CrZrB (P4/nmm, no. 129) | PBEsol+DMFT | electronic heat capacity coefficient 4.887 mJ/(mol K²)
Zn₃CdSe₄ (P4̄3m, no. 215) | r2SCAN | vibrational entropy at 50 K 44.0 J/(mol K) | vibrational entropy at 100 K 116.8 J/(mol K) | vibrational entropy at 200 K 228.8 J/(mol K) | vibrational entropy at 298 K 303.2 J/(mol K) | vibrational entropy at 600 K 439.2 J/(mol K) | vibrational entropy at 1000 K 540.8 J/(mol K)
Bi₂RhLa₆ (P6̄2m, no. 189) | r2SCAN+rVV10 | E_hull 41 meV atom⁻¹ | atomization energy per atom 4.81 eV/atom | density of states at the Fermi level 0.83 per eV per atom | bare electronic specific heat coefficient γ 17.73 mJ/(mol K²) | density 7.82 g/cm3 | formation enthalpy with spin-orbit coupling -0.771 eV/atom
Y8Si3PTe4 (R-3m) | r2SCAN+rVV10 | E_hull 2 meV atom⁻¹ | atomization energy per atom 5.38 eV/atom | density of states at the Fermi level 0.18 per eV per atom | bare electronic specific heat coefficient γ 6.6 mJ/(mol K²) | density 5.16 g/cm3 | formation enthalpy with spin-orbit coupling -1.449 eV/atom
Ge3SnO8 (Pmmm) | r2SCAN | lowest zone-centre optic mode frequency (negative when imaginary) 103.4 cm^-1 | average linear thermal expansion coefficient at room temperature 4.566 10⁻⁶/K | average Grüneisen parameter at room temperature 1.108 | isobaric heat capacity Cp at room temperature 210.5 J/(mol K) | entropy at 298.15 K 179.6 J/(mol K)
Pd₂CaGe (Pnma, no. 62) | r2SCAN | E_hull 0.0 meV atom⁻¹ | atomization energy per atom 4.33 eV/atom | density of states at the Fermi level 0.37 per eV per atom | bare electronic specific heat coefficient γ 3.44 mJ/(mol K²) | density 7.33 g/cm3
BiGa₃ (P4mm, no. 99) | r2SCAN | E_hull 165 meV atom⁻¹ | atomization energy per atom 2.55 eV/atom | density of states at the Fermi level 0.40 per eV per atom | bare electronic specific heat coefficient γ 3.76 mJ/(mol K²) | density 7.67 g/cm3 | formation enthalpy with spin-orbit coupling 0.161 eV/atom
Mn2Pd5Cu (I4/mmm) | r2SCAN | E_hull 21 meV atom⁻¹ | atomization energy per atom 4.21 eV/atom | density of states at the Fermi level 0.53 per eV per atom | bare electronic specific heat coefficient γ 9.92 mJ/(mol K²) | density 10.15 g/cm3
Ru₂AlSc (Fm3̄m, no. 225) | LDA | average linear thermal expansion coefficient at room temperature 8.677 10⁻⁶/K | average Grüneisen parameter at room temperature 1.857 | isobaric heat capacity Cp at room temperature 95.16 J/(mol K) | entropy at 298.15 K 115.92 J/(mol K)
RuO2 (P42/mnm), double counting: following, bands: pbesol, kelvin: 600 | PBEsol+DMFT at 600 K, paramagnetic | calculated paramagnetic-phase band gap from dynamical mean-field theory 0.0 eV | DFT+DMFT mass enhancement factor 1.73 | coefficient of the T-linear electronic heat capacity per formula unit in DMFT 14.7 mJ/(mol K²) | maximum persistent local magnetic moment along one axis in the paramagnetic state (DMFT) 0.70 μ_B | largest DMFT instantaneous on-site magnetic moment (z component) 1.68 μ_B; vs experimental value: RuO2 (P42/mnm): band gap = 0 eV (a metal, no gap), Sommerfeld coefficient = 5.13 mJ/(mol K²) (from 1.1 to 10 K, from the heat capacity, on a single crystal)
MgB₇ (magnesium heptaboride) (Imma, no. 74) | r2SCAN | constant-volume heat capacity (Cv, 50 K) 4.8 J/(mol K) | constant-volume heat capacity (Cv, 100 K) 17.6 J/(mol K) | constant-volume heat capacity (Cv, 200 K) 56.8 J/(mol K) | constant-volume heat capacity (Cv, 298 K) 97.6 J/(mol K) | constant-volume heat capacity (Cv, 600 K) 161.6 J/(mol K) | constant-volume heat capacity (Cv, 1000 K) 184.0 J/(mol K)
Nb6Fe7 (R-3m), at 8 GPa | PBEsol+DMFT | electronic heat capacity coefficient 83.15 mJ/(mol K²)